Computed values

PBEsol gives Sc2ZnIn (Fm-3m) an electronic DOS in a window of about ±0.2 eV centered on the Fermi energy of 0.797 states/eV per atom, a mean magnitude of the group velocity on the Fermi surface of 2.623 10⁵ m/s, a Drude ħω_p (rms average over x, y and z) of 2.953 eV and a ⟨ρλ⟩ (orientational average) of 17.49 10⁻¹⁶ Ω m².
LDA predicts that BaYCo4P4 (P4/mmm) (P = 3 GPa) has an electronic DOS in a window of about ±0.2 eV centered on the Fermi energy of 0.747 states/eV per atom.
r2SCAN gives CaRuRhP2 (I-4m2) (at the lattice parameters of SrRuRhP2) an electronic DOS in a window of about ±0.2 eV centered on the Fermi energy of 0.310 states/eV per atom, a Drude ħω_p (rms average over x, y and z) of 3.711 eV, an intraband plasma energy for polarisation parallel to the basal plane of 4.116 eV, an unscreened plasma frequency along c of 2.726 eV, a ⟨ρλ⟩ (orientational average) of 21.42 10⁻¹⁶ Ω m² and a basal-plane resistivity scaling figure of merit (ρ0λ) of 17.82 10⁻¹⁶ Ω m².
LDA gives CoPdNi4 (P3m1) (+2.4% axial strain in the [11-20] direction) an electronic DOS in a window of about ±0.2 eV centered on the Fermi energy of 1.525 states/eV per atom, a spin polarization P close to the Fermi level of -74.04 % and a max. atomic spin moment ms of 1.679 Bohr magnetons.
LDA gives In4AsBi3 (R3m) an electronic DOS in a window of about ±0.2 eV centered on the Fermi energy of 0.100 states/eV per atom.
BEEF-vdW gives Co2NiCu (P2_1/m) an electronic DOS in a window of about ±0.2 eV centered on the Fermi energy of 1.028 states/eV per atom, a spin polarization P close to the Fermi level of -69.91 % and a max. atomic spin moment ms of 1.635 Bohr magnetons.
HSE06 gives CaInAl (P-62m) (remark: doubtful) an electronic DOS in a window of about ±0.2 eV centered on the Fermi energy of 0.312 states/eV per atom.
PBEsol predicts that Ba2CuBr6 (I4/mmm) has an electronic DOS in a window of about ±0.2 eV centered on the Fermi energy of 0.335 states/eV per atom.
PBEsol predicts that ScZnGaIn (Pmmm) has an electronic DOS in a window of about ±0.2 eV centered on the Fermi energy of 0.313 states/eV per atom, a mean magnitude of the group velocity on the Fermi surface of 7.767 10⁵ m/s, a Hill-averaged shear modulus GH of 53.60 GPa, a Young's modulus E in the Hill approximation of 132.0 GPa, a Drude ħω_p (rms average over x, y and z) of 5.515 eV and a ⟨ρλ⟩ (orientational average) of 14.04 10⁻¹⁶ Ω m².
LDA gives CuHf2Sb3 (P-4m2) an electronic DOS in a window of about ±0.2 eV centered on the Fermi energy of 0.560 states/eV per atom.
AM05 predicts that cubic lanthanum iron oxide (Pm-3m) has an electronic DOS in a window of about ±0.2 eV centered on the Fermi energy of 0.477 states/eV per atom, a spin polarization P close to the Fermi level of -54.55 % and a max. atomic spin moment ms of 2.795 Bohr magnetons. In experiments on LaFeO3 (Pnma), the ordered moment is 4 μB (for Fe, 290 K, neutron powder diffraction).
r2SCAN gives Rh2ZnSi (P4/mmm) (at the lattice parameters of Rh2ZnAl) an electronic DOS in a window of about ±0.2 eV centered on the Fermi energy of 0.328 states/eV per atom, a mean magnitude of the group velocity on the Fermi surface of 4.966 10⁵ m/s, a Drude ħω_p (rms average over x, y and z) of 4.810 eV, an intraband plasma energy for polarisation parallel to the basal plane of 5.095 eV, an unscreened plasma frequency along c of 4.182 eV and a ⟨ρλ⟩ (orientational average) of 15.32 10⁻¹⁶ Ω m².